PET-OMAD-S (machine-learned potential) predicts that zinc blende CuI (at 0.5 GPa) has a mean linear thermal expansion coefficient at 300 K of 11.32 10⁻⁶/K, a mean Grüneisen parameter at 300 K of 1.133, a heat capacity at constant pressure at 300 K of 49.08 J/(mol K) and an entropy at 298.15 K of 89.24 J/(mol K). Measurements on CuI (F-43m) at ambient pressure find a linear thermal expansion coefficient of 19.2 10⁻⁶/K, a heat capacity of 53.4 J/(mol K) (298 K) and a standard entropy of 96.7 J/(mol K) (298 K).
PET-OMAD-S (machine-learned potential) gives A15 IrMo3 a mean linear thermal expansion coefficient at 300 K of 7.212 10⁻⁶/K, a mean Grüneisen parameter at 300 K of 2.326, a heat capacity at constant pressure at 300 K of 96.24 J/(mol K) and an entropy at 298.15 K of 139.44 J/(mol K).
PET-OMAD-S (machine-learned potential) predicts that rhombohedral Ir3Nb (#166) has a mean linear thermal expansion coefficient at 300 K of 6.122 10⁻⁶/K, a mean Grüneisen parameter at 300 K of 2.070, a heat capacity at constant pressure at 300 K of 96.32 J/(mol K) and an entropy at 298.15 K of 135.80 J/(mol K).
r2SCAN gives M'-type TaLuO4 a mean linear thermal expansion coefficient at 300 K of 9.726 10⁻⁶/K, a mean Grüneisen parameter at 300 K of 1.480, a heat capacity at constant pressure at 300 K of 114.78 J/(mol K) and an entropy at 298.15 K of 119.64 J/(mol K).
LDA gives perovskite TaKO3 (started as P4mm) a mean linear thermal expansion coefficient at 300 K of 4.337 10⁻⁶/K, a mean Grüneisen parameter at 300 K of 1.065, a heat capacity at constant pressure at 300 K of 100.55 J/(mol K) and an entropy at 298.15 K of 108.10 J/(mol K). In the lab, it shows a linear thermal expansion coefficient of 6.7 10⁻⁶/K (cubic perovskite, single crystal), a Grüneisen parameter of 1.4 (cubic perovskite, 298 K) and a heat capacity of 100 J/(mol K) (powder, 303.15 K, differential scanning calorimetry).
r2SCAN gives MgAs2 (I4122) a mean linear thermal expansion coefficient at 300 K of 6.790 10⁻⁶/K, a mean Grüneisen parameter at 300 K of 0.542, a heat capacity at constant pressure at 300 K of 69.81 J/(mol K) and an entropy at 298.15 K of 97.92 J/(mol K).
PBEsol gives B2 YRh (#221) a mean linear thermal expansion coefficient at 300 K of 9.471 10⁻⁶/K, a mean Grüneisen parameter at 300 K of 1.647, a heat capacity at constant pressure at 300 K of 49.54 J/(mol K) and an entropy at 298.15 K of 77.94 J/(mol K).
PET-OMAD-S (machine-learned potential) gives cubic NbTaBa2O6 (#225) a mean linear thermal expansion coefficient at 300 K of 6.516 10⁻⁶/K, a mean Grüneisen parameter at 300 K of 1.432, a heat capacity at constant pressure at 300 K of 206.2 J/(mol K) and an entropy at 298.15 K of 228.3 J/(mol K).
PBEsol gives scheelite-type MoCaO4 (#88) a mean linear thermal expansion coefficient at 300 K of 12.49 10⁻⁶/K, a mean Grüneisen parameter at 300 K of 1.246, a heat capacity at constant pressure at 300 K of 115.14 J/(mol K) and an entropy at 298.15 K of 123.12 J/(mol K). When it is measured, the linear thermal expansion coefficient is 15.9 10⁻⁶/K (scheelite, polycrystal, 298 to 1123 K, dilatometry), the Grüneisen parameter is 0.884 (293 K, Hill average from single-crystal elastic constants), the heat capacity is 114.3 J/(mol K) (single crystal, 298 K) and the standard entropy is 122.6 J/(mol K) (single crystal, 298 K).
r2SCAN predicts that tetragonal PtPdS2 (#98) has a mean linear thermal expansion coefficient at 300 K of 4.310 10⁻⁶/K, a mean Grüneisen parameter at 300 K of 0.792, a heat capacity at constant pressure at 300 K of 87.36 J/(mol K) and an entropy at 298.15 K of 111.76 J/(mol K).
r2SCAN gives monoclinic ordered SiTe0.5S1.5 (#5) a mean linear thermal expansion coefficient at 300 K of 9.277 10⁻⁶/K, a mean Grüneisen parameter at 300 K of 0.510, a heat capacity at constant pressure at 300 K of 63.54 J/(mol K) and an entropy at 298.15 K of 81.66 J/(mol K).
PBEsol predicts that rhombohedral GaCo (#166) has a mean linear thermal expansion coefficient at 300 K of 11.78 10⁻⁶/K, a mean Grüneisen parameter at 300 K of 2.098, a heat capacity at constant pressure at 300 K of 48.06 J/(mol K) and an entropy at 298.15 K of 58.76 J/(mol K).
r2SCAN predicts that cubic V (#229) (started as R-3m) has a mean linear thermal expansion coefficient at 300 K of 8.135 10⁻⁶/K, a mean Grüneisen parameter at 300 K of 1.559, a heat capacity at constant pressure at 300 K of 24.65 J/(mol K) and an entropy at 298.15 K of 30.66 J/(mol K). As measured, it has a linear thermal expansion coefficient of 8.3 10⁻⁶/K (286 to 373 K), a Grüneisen parameter of 1.3, a heat capacity of 24.9 J/(mol K) (bcc, 293 K) and a standard entropy of 7.05 cal/(mol K) (bcc, 298 K).
PBEsol predicts that trigonal HfTe2 (#164) has a mean linear thermal expansion coefficient at 300 K of 15.84 10⁻⁶/K, a mean Grüneisen parameter at 300 K of 0.877, a heat capacity at constant pressure at 300 K of 74.52 J/(mol K) and an entropy at 298.15 K of 131.25 J/(mol K).
PBEsol predicts that NiPdIn2 (P4/mmm) has a mean linear thermal expansion coefficient at 300 K of 18.88 10⁻⁶/K, a mean Grüneisen parameter at 300 K of 3.107, a heat capacity at constant pressure at 300 K of 103.28 J/(mol K) and an entropy at 298.15 K of 170.04 J/(mol K).
PET-OMAD-S (machine-learned potential) gives tetragonal PdNiO2 (#98) a mean linear thermal expansion coefficient at 300 K of 5.782 10⁻⁶/K, a mean Grüneisen parameter at 300 K of 1.038, a heat capacity at constant pressure at 300 K of 75.88 J/(mol K) and an entropy at 298.15 K of 74.52 J/(mol K).